First-principles data

r2SCAN+rVV10 run on Cs2NiTe2S [#2] finished: magnetic moment = 0.00 μ_B/atom
r2SCAN run on MgCoRu2C [P4/mmm] finished: magnetic moment = 0.00 μ_B/atom
HSE06 run on CuBe18BSe20 [#3] finished: magnetic moment = 0.00 μ_B/atom
HSE06 run on Sr2CuTeO6 [#139] finished: magnetic moment = 0.00 μ_B/atom
r2SCAN+rVV10 run on SnNbO3 [#15] finished: magnetic moment = 0.00 μ_B/atom
r2SCAN run on TiCu5In2 [#123] finished: magnetic moment = 0.00 μ_B/atom
r2SCAN run on Y2O2S [#139] finished: magnetic moment = 0.00 μ_B/atom
LDA run on NbIrCoAl [#131] finished: magnetic moment = 0.37 μ_B/atom
r2SCAN+U run on MgCoSnO4 [Imma] finished: magnetic moment = 0.00 μ_B/atom
r2SCAN run on Ti6Co2Ni [#69] finished: magnetic moment = 0.17 μ_B/atom
r2SCAN run on LaScGaN3 [#9] finished: magnetic moment = 0.00 μ_B/atom
HISS run on hexagonal MnNiSi finished: magnetic moment = 1.36 μ_B/atom [observed: MnNiSi (Pnma): saturation moment per atom = 0.8733 μB (saturation magnetization)]
LDA run on (11-20)-oriented CoPtNiAl surface [#160], 8.1 Å thick film finished: magnetic moment = 0.47 μ_B/atom
r2SCAN run on MgRuO4 [P2/c] finished: magnetic moment = 0.00 μ_B/atom
vdW-DF3-opt2 run on CePt2 [Fd-3m] (remark: in its own antiferromagnetic order) finished: magnetic moment = 0.00 μ_B/atom
r2SCAN+U run on CuCoGaF6 [P-31c] finished: magnetic moment = 0.00 μ_B/atom
r2SCAN run on FeN4 [P-1], -3% biaxial strain in the (001) plane, other dimensions held finished: magnetic moment = 0.00 μ_B/atom
r2SCAN+rVV10 run on Zn4MnTe4Se [I-4] finished: magnetic moment = 0.00 μ_B/atom
r2SCAN-L run on TaNi2Cu [#139], cell parameters taken from HfNi2Cu finished: magnetic moment = 0.00 μ_B/atom
r2SCAN run on Ni6Rh2Pt [C2/m] finished: magnetic moment = 0.81 μ_B/atom
r2SCAN run on NiHf2S4 [#164] finished: magnetic moment = 0.00 μ_B/atom
r2SCAN+U run on SrFe2AmO6 [#31] finished: magnetic moment = 0.50 μ_B/atom
r2SCAN run on K3Ta2As [Cmcm] finished: magnetic moment = 0.00 μ_B/atom
r2SCAN+rVV10 run on NaFeCl14 [#1] finished: magnetic moment = 0.00 μ_B/atom
r2SCAN run on Hf2AlB6 [#191] finished: magnetic moment = 0.00 μ_B/atom
r2SCAN run on Er2TeO6 [P42/mnm] (remark: 4f moments left out) finished: magnetic moment = 0.00 μ_B/atom
HLE17 run on CrSCl [P3m1], at 4 GPa finished: magnetic moment = 1.00 μ_B/atom
r2SCAN+U run on Rb2InNpCl6 [P21/c] finished: magnetic moment = 0.40 μ_B/atom
r2SCAN+rVV10 run on KU2Se6 [#62] (remark: the magnetic order is undecided) finished: magnetic moment = 0.00 μ_B/atom
r2SCAN run on AlMoO4 [#65] finished: magnetic moment = 0.00 μ_B/atom
r2SCAN run on K5Hf3Ti4Te14 [#164] (remark: the magnetic order is undecided) finished: magnetic moment = 0.14 μ_B/atom
LDA (VWN) run on Mn2Fe5Al [#139] finished: magnetic moment = 1.14 μ_B/atom